Simulation summary

r²SCAN predicts that thiospinel MgZr₂S₄ has a volume per atom of 21.6 Å3/atom.

SevenNet-0 (machine-learned potential) predicts that B2 YZn [Pm3̄m] (+1% biaxial strain in the (001) plane) has a volume per atom of 23.2 Å3/atom. Experiment gives unstrained YZn (Pm-3m) a volume of 22.90 Å³/atom (diffraction).

PET-OMAD-S (machine-learned potential) gives ordered KMgSb₀.₂₅P₀.₇₅ [I4mm] a volume per atom of 26.3 Å3/atom.

GGA-PBEsol predicts that B1 LaP (at 4 GPa) has a volume per atom of 25.5 Å3/atom. As measured, LaP (Fm-3m) at ambient pressure has a volume of 27.18 Å³/atom (diffraction).

r2SCAN+rVV10 predicts that Cs2AgRhF6 [Fm-3m] has a volume per atom of 16.9 Å3/atom.

r²SCAN predicts that Ra2SrHf3O9 [P63/mmc] has a volume per atom of 15.3 Å3/atom.

GGA-PBEsol predicts that Zn2STe [P3m1] (at 2 GPa) has a volume per atom of 22.7 Å3/atom.

optB88-vdW gives TlBiSe₂ [R3̄m] a volume per atom of 31.0 Å3/atom.

DFT-LDA predicts that HfSnS₄ [I4̄] (remark: doubtful: it relaxed to a cell whose proportions differ from the given one's by over 8%) has a volume per atom of 25.4 Å3/atom.

r2SCAN+rVV10 predicts that AgYS₂ [R3̄m] (no spin) has a volume per atom of 21.1 Å3/atom.

r2SCAN+rVV10 predicts that KNbB₂O₆ [Pmn2₁] (no spin) has a volume per atom of 13.2 Å3/atom.

r²SCAN gives RbNdTa₂O₇ [P4/mmm] a volume per atom of 15.2 Å3/atom.